compound, space group, theory, remark, result, measured
ordered Pb3Cd0.5Hg0.5SeTe3, Imm2, DFT-r2SCAN, doubtful: it includes the strain energy of another functional's geometry, formation energy per atom -0.46 eV/atom, -
K2Cu3CoO6, R-3m, DFT-r2SCAN, the magnetic order is undecided, largest local moment 0.43 μ_B; magnetisation μ_0M 0.13 T; absolute spin polarisation at the Fermi level 99 %; min(E_non-FM) − E_FM 0.0 meV per magnetic atom, -
copper aluminum telluride(0 1 0) slab, Pmc2_1, "HSE06, with the vacuum from r²SCAN+rVV10", -, HSE06 depth of the valence band maximum below the vacuum level 5.07 eV; depth of the HSE06 conduction band minimum below the vacuum level 3.33 eV, -
MgZn3Se4, Cm, DFT-PBE, -, average electron effective mass 0.12 m0, -
Ba2Cu3O5, P-62m, DFT-r2SCAN, -, net spin moment 0.00 Bohr magnetons per atom, -
PtAuInSn, P3m1, DFT-r2SCAN, -, volumetric mass density 12.16 g/cm^3; decomposition energy ΔE_d (compound minus competing phases) 23 meV/atom; cohesive energy (E_coh) 4.11 eV/atom; electronic density of states at the Fermi level N(E_F) 0.41 per eV per atom, -
Ni3Te2S2, R-3c, DFT-r2SCAN, -, volumetric mass density 6.50 g/cm^3; cohesive energy (E_coh) 3.72 eV/atom; electronic density of states at the Fermi level N(E_F) 0.72 per eV per atom, -
zinc-blende boron phosphide, -, PET-OMat-S (machine-learned potential), -, mean atomic volume 11.7 Å3/atom, volume = 11.77 Å³/atom (diffraction)
Rb3TiCl4F2, I4/mmm, r²SCAN+rVV10, -, volumetric mass density 2.94 g/cm^3; decomposition energy ΔE_d (compound minus competing phases) 19 meV/atom; cohesive energy (E_coh) 4.06 eV/atom, -
gamma-manganese(III) oxyhydroxide, -, DFT-PBEsol, -, formation energy per atom -1.46 eV/atom, "formation enthalpy = -577 kJ/mol, or -1.5 eV/atom (monoclinic, 298 K)"
cubic double perovskite Sr2CrMoO6, -, DFT-r2SCAN, -, minimum ħω_p over polarizations 2.63 eV; planar-surface α_s 73 %; quasi-static Q_LSPR (−ε_1/ε_2) at 633 nm 0.00; reflectivity R(λ = 633 nm) 18 %, -
α-tin(II) sulfide, -, r²SCAN+rVV10, -, mean atomic volume 24.6 Å3/atom, volume = 24.31 Å³/atom (diffraction)